DFT results

[r2SCAN+U+rVV10] KPbCoCl5 [C2/c]: electron effective mass along b = 10 m₀, electron mass 6° off the a-axis = 18 m₀
[r2SCAN] Cu3Sn4O12 [Im-3]: calculated density = 6.52 g/cm³
[r2SCAN] RuCa₂O₄ [Cmce], pressurized to 8 GPa: volume per atom = 11.9 A^3/atom [expt.: RuCa2O4 (Pbca) at ambient pressure: volume 12.69 Å³/atom (diffraction)]
[MS0] Tl₂MgCl₄ [C2/m], (010) slab, 9.5 Å thin film: VBM depth below vacuum = 6.78 eV
[r2SCAN] GaIrZr₄ [I422], 193Ir Mössbauer spectrum: Ir IS vs. Ir metal = 2.19 mm/s
[r2SCAN+rVV10] Ti(0001) [P6₃/mmc]/4H SiC(10-10): shortest nearest-neighbor distance across the interface = 2.19 Å, interface dipole = 0.0518 eV
[r2SCAN+rVV10] WV₃Se₈ [Cm], T = 600 K: lattice thermal conductivity κ_L of an individual 100 nm crystallite along the a axis = 0.61 W/(m·K), κ_L ∥ b (within one 100 nm grain) = 10 W/(m·K), intragranular κ_lat along the c axis (grain size 100 nm) = 5.1 W/(m·K)
[r2SCAN] MnGe [P2₁3]: distance between the nearest manganese and germanium atoms = 2.47 Å
[r2SCAN] Nb₂ZnEu₃O₉ [P-3m1]: n-type DOS effective mass = 0.44 m₀, effective density of states for electrons at room temperature = 7.4e+18 per cm³, E(next same-spin CB) − E(lowest CB) = 0.11 eV, energy offset to the CBM of the other spin channel = 0.17 eV, m_h* (DOS) = 31 m₀, hole effective density of states (Nv) at room temperature = 4.3e+21 per cm³
[r2SCAN+rVV10] PtS₂ monolayer contacted by CoSi₂(111): W_ad (unrelaxed) = 0.465 J/m2, sheet-to-surface distance = 2.641 Å, contact work function = 5.258 eV, vacuum-level shift ΔE_vac upon sheet adsorption = 0.027 eV
[r2SCAN] TaPd₂ contact to GaN(0001): interfacial energy per unit area (γ_int) = 1.17 J/m2
[r2SCAN with the gap of HSE06, with independent particles] Be₃Ru [P2₁/c]: film extinction coefficient at 193 nm = 2.27, film n at 193 nm = 1.78, thickness for OD 3 at 193 nm = 47 nm
[r2SCAN+rVV10] Bi₂Ba₆SbP [P2₁/c]: n-type DOS effective mass = 0.22 m₀, effective density of states for electrons at room temperature = 2.6e+18 per cm³, spacing of the two lowest CBs = 0.57 eV, effective mass of holes = 2.9 m₀, m_h* (DOS) = 6.6 m₀, hole effective density of states (Nv) at room temperature = 4.3e+20 per cm³
[HSE06] Cu₂Ni₃La [P6/mmm]: average DOS within approximately ±0.2 eV of the Fermi level = 0.312 states/eV per atom
[HSE06 with r2SCAN's spin-orbit shift] MgI₂/PbI₂ bilayer: calculated energy gap of PbI₂ = 2.54 eV, calculated energy gap of MgI₂ = 4.25 eV
[r2SCAN] CaSr₂O₃ [P-3m1]: lattice dilation term of the bandgap temperature coefficient at room temperature = 0.03 meV/K, implicit (lattice dilation) part of the zero-point bandgap correction = 6 meV, thermal expansion contribution to the band gap renormalization at room temperature (including zero-point expansion) = 13 meV
[HSE06] Bi₂BaO₄ [C2/m], nickel substitutional on bismuth, 4i position, fractional coordinates 0.43, 0, 0.74: charge-state transition level (+1/0) referenced to the VBM = 0.68 eV, charge-state transition level (+1/0) under the CBM = 3.04 eV, charge-state transition level (0/-1) referenced to the VBM = 1.56 eV, charge-state transition level (0/-1) under the CBM = 2.16 eV
[r2SCAN] TiN, rhenium substitutional on titanium, substitution level 1/16: unit cell dimension a = 4.243 Å, average distance from the impurity site to the 6 nearest atoms = 2.164 Å, ΔV_atom/V_atom = 0.247 %
[r2SCAN] MnV₆Si [Pm-3]: maximum local magnetic moment = 2.24 μ_B, magnetisation μ_0M = 0.01 T, absolute spin polarisation at the Fermi level = 3 %, FM stabilisation energy against the most favourable competing order = 77 meV per magnetic atom
[r2SCAN+rVV10] Nb₃PoAt₇ [P3m1]: occupation n_4d per Nb atom = 4.2, DOS-weighted average of E − E_VBM over occupied Nb 4d states = -1.91 eV, occupation n_6p per Po atom = 4.1, DOS-weighted average of E − E_VBM over occupied Po 6p states = -2.43 eV, occupation n_6p per At atom = 5.1, DOS-weighted average of E − E_VBM over occupied At 6p states = -2.84 eV
[r2SCAN+rVV10] Sn₂Te₃ [R-3m]: elastic stiffness constant C11 = 60.8 GPa, elastic stiffness constant C12 = 28.7 GPa, elastic stiffness constant C13 = 24.9 GPa, elastic stiffness constant C33 = 36.4 GPa, elastic stiffness constant C44 = 4.0 GPa, elastic stiffness constant C14 = -2.7 GPa
[r2SCAN] AlNb₅ [Cmmm]: magnetic moment = 0.00 μB per atom
[HSE06+SOC] wurtzite CdS, mobile electrons: peak thermoelectric power factor per relaxation time at room temperature = 1.7 ×10¹⁰ W/(m K² s), peak thermoelectric power factor per relaxation time at 600 K = 4.6 ×10¹⁰ W/(m K² s), peak thermoelectric power factor per relaxation time at 900 K = 8.3 ×10¹⁰ W/(m K² s)
[PBEsol] Ge₃Si₂ [R-3m]: calculated E_g = 0.28 eV [expt.: Si0.4Ge0.6 (alloy, amorphous): optical gap 1.53 eV (film, hydrogenated (about 10 at.% H), E04 gap (absorption 10^4 cm-1), photothermal deflection spectroscopy)]